DFT results

At the r2SCAN with HSE06 band edges level, a vacancy on the O sublattice in orthorhombic Rb2PbO3 (space group Pnma) (Wyckoff position 8d at (0.01, 0.12, 0.73)) (remark: further charges may be stable) shows a ZPL (e⁻ capture at q = +2) of 1.41 eV, a reorganization energy for electron capture by the q = +2 defect of 0.73 eV, a ⟨ħω⟩ (e⁻ capture, initial q = +2) of 35 meV, a classical electron capture barrier for charge state +2 of 0.16 eV, a peak emission energy Eem for electron capture at charge +2 (if radiative) of 0.69 eV and a photoluminescence linewidth at 300 K for recombination of a conduction-band electron with the defect in charge state +2 of 0.49 eV.
At the r2SCAN level, orthorhombic NbRh5Pt6 (space group Immm) shows an intensity reflection coefficient at 450 nm of 71 %, an intensity reflection coefficient at 550 nm of 71 %, an intensity reflection coefficient at 633 nm of 71 % and an intensity reflection coefficient at 650 nm of 72 %.
At the r2SCAN level, Pt3Cu2 (space group R-3m) shows a maximum ρλ over the transport axes of 10.4 ×10⁻¹⁶ Ω m².
At the r2SCAN+rVV10 level, trigonal CaErInCl6 (space group P-31c) shows an in-plane (ab) electron effective mass of 1.8 m_e and an effective electron mass in the c direction of 1.0 m_e.
According to r2SCAN+rVV10 with HSE06 band edges, a vacancy on the Ge sublattice in α-germanium(II) telluride (space group R3m) has an acceptor ionization energy (1-/0) of 0.00 eV, an Ec − ε(1-/0) of 0.72 eV, an ε(2-/1-) − Ev of 0.00 eV and an Ec − ε(2-/1-) of 0.72 eV.
According to r2SCAN, tetragonal HfTi2Nb (space group P4/mmm) (remark: metallic, and in good metals electrons carry most of the heat) has a ratio of bulk to shear moduli (K/G) of 2.96, a speed of longitudinal sound waves of 4.56 km/s, a transverse sound velocity of 2.20 km/s, a mean acoustic wave velocity of 2.47 km/s, a Debye temperature θD of 276 K and a minimum lattice contribution to the thermal conductivity of 0.70 W m⁻¹ K⁻¹.
According to r2SCAN, cubic Mn3Co20B6 (space group Fm-3m) (temperature: 600 K) has a median mean free path (MFP) of heat-conducting phonons of 18 nm, a median group velocity of heat-carrying phonons of 3.3 km/s and a median phonon lifetime (heat-carrying modes) of 4.5 ps.
At the r2SCAN level, Zn2SiS4 (space group I-42m) shows a nearest-neighbour bond length d(Si–S) of 2.13 angstrom and a nearest-neighbour bond length d(Zn–S) of 2.34 angstrom.
According to r2SCAN, hexagonal PdAg2F (space group P-6m2) has an intensity reflection coefficient at 450 nm of 32 %, an intensity reflection coefficient at 550 nm of 38 %, an intensity reflection coefficient at 633 nm of 44 % and an intensity reflection coefficient at 650 nm of 46 %.
According to PET-OMAD-S (machine-learned potential), In3BN2P2 (space group P-4m2) (-0.75% biaxial strain in the (001) plane) (remark: without LO-TO splitting) has a highest Γ-point phonon frequency of 644 cm^-1.
According to PET-OMat-S (machine-learned potential), rhombohedral ZrMo4VN6 (space group R3) has an average volume per atom of 10.1 Å³ per atom.
According to HSE06, orthorhombic AgInS2 (silver indium disulfide) (space group Pna21) has a theoretical minimum direct band gap of 1.66 eV, a D_calc of 4.79 g/cm3 and an energy relative to competing phases of -63 meV atom⁻¹. In the lab, AgInS2 (Pna21) shows a band gap of 2.01 eV (10 K, photoluminescence). In the lab, AgInS2 (chalcopyrite, I-42d) shows a density of 5 g/cm³ (low-temperature form).